First-principles data

Q: What does r2SCAN give for KNa3WO5 [C2/m, No. 12] (at 300 K)?
A: The a-axis lattice thermal conductivity of a single 100 nm grain is 1.8 W m⁻¹ K⁻¹, the b-axis lattice thermal conductivity of a single 100 nm grain is 1.8 W m⁻¹ K⁻¹ and the lattice thermal conductivity along the c axis within a single 100 nm grain is 1.2 W m⁻¹ K⁻¹.

Task: estimate the HISS+SOC result for Cd3S2Se [C2].
Answer: computed band gap 1.66 eV

Q: What does r2SCAN+rVV10 give for C6H5NO2S3 [P21/c]?
A: The C–H nearest-neighbor distance is 1.09 Å, the C–O nearest-neighbor distance is 1.21 Å, the distance between nearest carbon atoms is 1.36 Å, the C–N nearest-neighbor distance is 1.37 Å and the C–S nearest-neighbor distance is 1.73 Å.

Q: What does r2SCAN+rVV10 with HSE06 band edges give for the scandium antimonide (100)/yttrium indium oxide (10-10) interface (remark: this method failed a lab check: a barrier's change between two metals on one substrate)?
A: The Schottky barrier to the conduction band is 0.70 eV and the Schottky barrier to the valence band is 2.87 eV.

Task: estimate the r2SCAN with HSE06 band edges result for Al_Si in fresnoite (Ba2TiSi2O8) (in the growth that favours it most).
Answer: formation energy E_f of the defect with charge +1 for a Fermi level at the top of the valence band 1.16 eV, formation energy E_f of the defect with charge 0 for a Fermi level at the top of the valence band 2.22 eV and formation energy E_f of the defect with charge -1 for a Fermi level at the top of the valence band 3.46 eV

Task: estimate the r2SCAN result for ScZrPdAu [Pmm2, No. 25].
Answer: Fermi-level DOS including spin-orbit effects 0.70 per eV per atom

Task: estimate the PBEsol+SOC result for RbCrS2 [R3m, No. 160] (-2% biaxial strain in the (10-10) plane).
Answer: maximum atom-resolved spin moment 2.936 μ_B and largest orbital moment magnitude on any atom 0.023 μ_B

Task: estimate the r2SCAN result for SrIr4In8 [I4/mmm, No. 139].
Answer: average Bader volume of Sr 18.2 Å³, average Bader volume of Ir 22.6 Å³ and average Bader volume of In 19.1 Å³

Q: What does r2SCAN give for Li3USn2S6 [C2/m, No. 12]?
A: The energy above the convex hull is 49 meV/atom, the cohesive energy (E_coh) is 4.05 eV per atom, the density is 4.41 g/cc and the formation energy per atom including spin-orbit coupling is -1.186 eV per atom.

Task: estimate the HSE06 result for As on Si's site next to B on Si's site in α-quartz SiO2 [P3221].
Answer: E_bind (positive if bound) for Fermi energy at the valence band edge -0.02 eV, E_bind (positive if bound) for Fermi energy at mid-gap 1.42 eV and E_bind (positive if bound) for neutral pair from neutral constituents 3.97 eV

Q: What does HSE06 give for a randomly substituted solid solution of Cd0.625Zn0.375GeP2 [I-42d, No. 122]?
A: The computed electronic band gap E_g with SOC included is 1.81 eV.

Task: estimate the r2SCAN result for β-copper(II) pyroarsenate.
Answer: critical temperature for antiferromagnetic order 56 K, MFA critical temperature T_c 93 K, asymptotic Curie temperature -93 K, spin-wave bandwidth 55 meV, maximum spin-wave velocity 30 km/s and lowest spin-wave speed c_min 2.1 km/s
Experiment gives Cu2As2O7 (C2/c) a Néel temperature of 10 K (roughly, from the magnetic susceptibility, on a single crystal).